DFT results

| Compound | Space group | Case | measured | Functional | Volume [Å³ per atom] |
|---|---|---|---|---|---|
| CrMn3Ni2 | Amm2 | at 12 GPa | - | PET-OMAD-S (machine-learned potential) | 10.0 |
| Ca2Ag2CuNi7 | Pm | - | - | SevenNet-0 (machine-learned potential) | 14.4 |
| MoRuIrO6 | P3m1 | - | - | PBEsol | 9.6 |
| LaAl7 | Fm-3m | - | - | r²SCAN | 19.2 |
| Cu2BeSiS4 | I-42m | - | - | r²SCAN | 16.6 |
| Ag2ZnAlTe4 | Aem2 | - | - | PET-OMat-S (machine-learned potential) | 31.1 |
| TiRu4Al3 | P4/mmm | - | - | MACE-MPA-0 (machine-learned potential) | 13.9 |
| Ta2Mo5 | R-3m | -1% biaxial strain parallel to (10-10) | - | EAM (force field) | 16.0 |
| Cu2FeGaO4 | P-3m1 | - | - | r²SCAN+U | 11.1 |
| Cs4RbCuSb2 | R-3m | - | - | r²SCAN+rVV10 | 42.6 |
| ordered GeS0.5Se0.5 | Pmn21 | - | - | rev-vdW-DF2 | 22.2 |
| Li2AcAlSe3S | Cm | - | - | PET-OMat-S+D3(BJ) (machine-learned potential) | 22.0 |
| Sr3In2P4 | C2/c | - | - | r²SCAN+rVV10 | 26.9 |
| TaPt3 | Fm-3m | - | TaPt3 (Pmmn): volume = 15.39 Å³/atom (diffraction) | MACE-MPA-0 (machine-learned potential) | 16.3 |
| In2S3 | C2/m | +1% biaxial strain parallel to (001) | unstrained In2S3 (R-3c): volume = 21.83 Å³/atom (diffraction) | LDA | 22.5 |
| Si3As4 | Cm | spin-paired calculation | - | r²SCAN | 21.6 |
| ordered Sr1.5Ca1.5Sn5 | C2 | - | - | PBEsol | 28.9 |
| Na2LiCdBr5 | Cmc21 | - | - | r²SCAN+rVV10 | 26.3 |
| IrCu2Al4 | Cmmm | - | - | r²SCAN | 14.3 |
| ScTeS | C2/m | - | - | r²SCAN | 28.4 |
| Sr2Pd3CuSi2 | P3m1 | - | - | r²SCAN | 20.8 |
| Na4CaCd12In12 | I-43m | - | - | r²SCAN | 24.1 |
| Ru2HfGa | P4/mmm | - | - | r²SCAN | 15.2 |
| Na3Au5S4 | Ccc2 | - | - | r²SCAN | 23.0 |